TeSe2 [P41212] by r²SCAN+D3(BJ) → a 6.272 angstrom, lattice constant c 9.287 angstrom, density 5.192 g/cm3, nearest-neighbor distance averaged over all atoms 2.582 angstrom, minimum nearest-neighbour distance for Te 2.582 angstrom
MoPt4 [I4/m] by r²SCAN → a 6.235 angstrom, lattice constant c 3.906 angstrom, density 19.16 g/cm3, nearest-neighbor distance averaged over all atoms 2.743 angstrom, average distance d_avg from Mo to the 12 nearest atoms 2.768 angstrom
CsHF [C2/m], uniaxial strain ∥ [100]: -1.5% by GGA-PBEsol → a 5.747 angstrom, length of lattice vector b 5.859 angstrom, lattice constant c 8.548 angstrom, density 3.747 g/cm3, nearest-neighbor distance averaged over all atoms 1.989 angstrom, minimum first-shell distance around H 0.773 angstrom
A-type praseodymium sesquioxide [P-3m1] by vdW-DF3-opt2 → a 3.883 angstrom, lattice constant c 6.045 angstrom; vs measured: a = 3.854, c = 6.007 Å (powder X-ray diffraction)
C4N5Se3 [P-1], (001)-plane biaxial strain: -2% by r²SCAN+D3(BJ) → a 4.188 angstrom, length of lattice vector b 8.410 angstrom, lattice constant c 10.26 angstrom, density 3.462 g/cm3, nearest-neighbor distance averaged over all atoms 1.475 angstrom, minimum first-shell distance around C 1.317 angstrom